compound  space group  system  method  remark  result  experiment
TaGa2O4  Imma  -  SevenNet-0 (machine-learned potential)  doubtful: it relaxed to a cell whose proportions differ from the given one's by over 8%  E$_{form}$ -1.8 eV atom⁻¹  -
CoGe$_4$Pt$_3$Y$_2$  P-4m2  -  DFT (r2SCAN)  -  11 component of the elastic stiffness tensor in Voigt notation 181 GPa; 12 component of the elastic stiffness tensor in Voigt notation 97.6 GPa; 13 component of the elastic stiffness tensor in Voigt notation 130 GPa; 33 component of the elastic stiffness tensor in Voigt notation 183 GPa; 44 component of the elastic stiffness tensor in Voigt notation 49.8 GPa; 66 component of the elastic stiffness tensor in Voigt notation 40.3 GPa  -
tetraindium tritelluride (010) contacted by YZn(111)  -  -  r²SCAN+rVV10 with HSE06 band edges  this method failed a lab check: a barrier's change between two metals on one substrate  Schottky barrier height for electrons 0.280 eV; Schottky barrier height for holes 0.187 eV  -
CdMgO$_4$Pd  Imma  -  hybrid DFT (HSE06)  -  theoretical band gap E$_g$ 2.2 eV  -
orthorhombic GdO$_3$Ti  -  -  r²SCAN+U  -  directionally averaged linear thermal expansion coefficient α$_L$ at 1000 K 10.6 ppm/°C  -
BiF$_6$MnNa  P-31c  -  r²SCAN+U shifted to the HSE06 gap  -  refractive index extrapolated to infinite wavelength 1.59; high-frequency relative permittivity 2.54; refractive index n (λ = 589 nm) 1.62; long-wavelength Δn 0.002; birefringence Δn at 589 nm 0.001; Abbe value 37  -
Y2ZrGeSe6  P-1  -  r²SCAN+rVV10  -  mean atomic volume 24 Å³ per atom  -
Ca2ZnAs2  Ibam  -  DFT (r2SCAN)  -  Pugh ratio (K/G) 1.98; P-wave velocity V$_P$ 4.75 km s⁻¹; transverse elastic wave velocity v$_t$ 2.61 km s⁻¹; average sound velocity 2.91 km s⁻¹; Debye temperature θ$_D$ 302 K; minimum lattice thermal conductivity κ$_{min}$ 0.67 W m⁻¹ K⁻¹  -
fluorite-type AuIn$_2$  -  Ag$_{In}$ defect, 12.5% Ag doping  PBEsol+D3(BJ)  -  density of states within about 0.4 eV of the Fermi energy 0.360 states/eV per atom  -
CaGe$_2$LaPd$_4$  P-6m2  -  DFT (r2SCAN)  -  average atomic basin volume of calcium from Bader analysis 13.8 Å3; average atomic basin volume of lanthanum from Bader analysis 22.0 Å3; average atomic basin volume of palladium from Bader analysis 21.2 Å3; average atomic basin volume of germanium from Bader analysis 20.0 Å3  -
amorphous Si51H29B13O7 at 1.870 g/cm³  -  -  r²SCAN+rVV10  a learned potential made the glass  modulus of elasticity 58.307 GPa; average CN 3.878; bond length (mean) 2.182 Å; formation energy per atom (E$_{form}$) -0.097 eV atom⁻¹; calculated pressure -0.085 GPa  -
BiSeI  P21/m  -  DD-RSH-CAM  -  theoretical E$_g$ (direct) 2.174 eV  BiSeI (Pnma): smallest direct gap 1.39 eV (film, room-temperature photoluminescence peak)
LiCm5S8  I-4  -  DFT (r2SCAN)  -  convex hull distance ΔE$_{hull}$ 15 meV atom⁻¹; cohesive energy per atom 5.32 eV atom⁻¹; density ρ 8.23 g/cc; total magnetic moment 7 μB per formula unit; ΔE$_f$ with SOC -2.151 eV atom⁻¹  -
Ag$_2$CdP$_2$S$_6$  C2/c  300 K  r²SCAN+rVV10  -  frequency at which the normalised accumulated lattice thermal conductivity reaches 50% 30 cm^-1; frequency at which the normalised accumulated lattice thermal conductivity reaches 90% 82 cm^-1  -
FeGe$_2$RuSr  F222  -  hybrid DFT (HSE06)  -  net magnetic moment μ 0.5 Bohr magnetons per atom  -
Cu6Zn3Sn3Se4S8  Cm  N on Se's site, site 2a at 0.22 0 0.42, in the growth that favours it most  r²SCAN with HSE06 band edges  -  energy of defect formation with the Fermi level at the gap centre 2.69 eV  -
Ni$_4$Sc$_{11}$Zn$_9$  Cmmm  -  DFT (r2SCAN)  -  Sc 3d electron count per atom (filled states) 2.1; occupied Sc 3d band center relative to the Fermi level -1.65 eV; Ni 3d electron count per atom (filled states) 8.9; occupied Ni 3d band center relative to the Fermi level -2.18 eV; Zn 3d electron count per atom (filled states) 9.9; occupied Zn 3d band center relative to the Fermi level -7.12 eV  -
Ba$_3$O$_9$Sb$_2$Sr  P-1  La$_{Sr}$ defect, 1b (0 0 0.5), allowed μ$_i$ giving the lowest defect E$_{form}$  r²SCAN with HSE06 band edges  further charges may be stable  energy of defect formation with the Fermi level at the gap centre -0.47 eV  -
CuFe$_4$Hf  F-43m  -  DFT (r2SCAN)  metallic, and in good metals electrons carry most of the heat  Pugh ratio (K/G) 1.92; P-wave velocity V$_P$ 5.19 km s⁻¹; transverse elastic wave velocity v$_t$ 2.88 km s⁻¹; average sound velocity 3.21 km s⁻¹; Debye temperature θ$_D$ 402 K; minimum lattice thermal conductivity κ$_{min}$ 1.1 W m⁻¹ K⁻¹  -
Al$_4$BaO$_7$  Pnma  C$_{O}$ defect, Wyckoff position 8d at (0.19, 0.53, 0.15)  r²SCAN with HSE06 band edges  -  number of unpaired spins in charge state +4 0.00; number of unpaired spins in charge state 0 0.00; number of unpaired spins in charge state -1 1; number of unpaired spins in charge state -2 0.00  -
CrMnO$_6$Sc$_2$  P2$_1$/c  600 K  r²SCAN+U  -  phonon frequency below which 50% of the heat is carried for a grain size of 100 nm 105 cm^-1; phonon frequency below which 90% of the heat is carried for a grain size of 100 nm 377 cm^-1  -
F$_6$TiTlV  C2/c  -  r²SCAN+U  -  EFG V$_{zz}$ (V) 1.31 ×10²¹ V/m²; V-site field-gradient asymmetry parameter 0.18; magnitude of the V quadrupole coupling constant 1.64 MHz; highest pure quadrupole resonance frequency of vanadium 0.351 MHz  -
telluronevskite (Bi3TeSe2)  P-3m1  -  r²SCAN+rVV10  metallic, and in good metals electrons carry most of the heat  Pugh ratio (K/G) 1.84; P-wave velocity V$_P$ 2.73 km s⁻¹; transverse elastic wave velocity v$_t$ 1.53 km s⁻¹; average sound velocity 1.70 km s⁻¹; Debye temperature θ$_D$ 160 K; minimum lattice thermal conductivity κ$_{min}$ 0.32 W m⁻¹ K⁻¹  -
CuTaAl6  P4/mmm  -  DFT (r2SCAN)  -  density of states within about 0.2 eV of the Fermi energy 0.498 states/eV per atom  -
SrCaCd2Sn2  P3m1  -  hybrid DFT (HSE06)  -  C$_{33}$ 59.91 GPa; C$_{44}$ 37.57 GPa; ν$_{VRH}$ 0.204; polycrystalline longitudinal sound velocity 3.822 km s⁻¹; transverse sound velocity v$_t$ of the polycrystalline aggregate 2.332 km s⁻¹; Debye temperature from elastic constants 252.5 K  -
augelite (Al$_2$H$_3$O$_7$P)  -  -  r²SCAN with spin–orbit coupling  -  magnitude of the valence-band spin splitting 0.00 meV; valence-band spin-splitting strength α$_v$ 0.00 eV Å; conduction-band spin splitting Δ$_c$ 0.00 meV; conduction band spin splitting parameter α$_c$ 0.00 eV Å  -
MgOY$_2$Zr  P4/mmm  -  DFT (r2SCAN)  -  intraband plasma frequency 3.85 eV; Fermi velocity v$_F$ (rms) 4.50 ×10⁵ m/s; ρ$_{0λ}$ product 15.4 ×10⁻¹⁶ Ω m²; minimum plasma frequency 3.83 eV; ħω_p (max) 3.88 eV; ρλ along the most favorable axis 15.1 ×10⁻¹⁶ Ω m²  -
OsTe2  Pa-3  -  DFT (r2SCAN)  -  density ρ 11.07 g/cc; cohesive energy per atom 4.35 eV atom⁻¹; density of states at the Fermi energy 0.015 per eV per atom  -
IrLa$_8$Rh$_5$  I-4  -  DFT (r2SCAN)  -  La 5d electron count per atom (filled states) 2.1; occupied La 5d band center relative to the Fermi level -2.15 eV; La 4f electron count per atom (filled states) 0.2; occupied La 4f band center relative to the Fermi level -1.96 eV; Rh 4d electron count per atom (filled states) 8.4; occupied Rh 4d band center relative to the Fermi level -2.28 eV  -
(105) AgIn$_4$Mg$_5$ surface  P4/mmm  AgIn4Mg5-terminated, with AgIn4Mg5 beneath  DFT (r2SCAN)  -  surface energy per unit area 0.6 J m⁻²  -
B$_4$Cd$_2$Zr$_3$  P-3m1  -  r²SCAN+rVV10  -  density ρ 7.10 g/cc; E$_{hull}$ (compound itself excluded from the hull) 24 meV atom⁻¹; cohesive energy per atom 5.84 eV atom⁻¹; density of states at the Fermi energy 0.22 per eV per atom  -
MgAg6Ga2  C2/m  -  DFT (r2SCAN)  -  magnitude of the Ga quadrupole coupling constant 4.45 MHz; highest pure quadrupole resonance frequency of gallium 2.40 MHz  -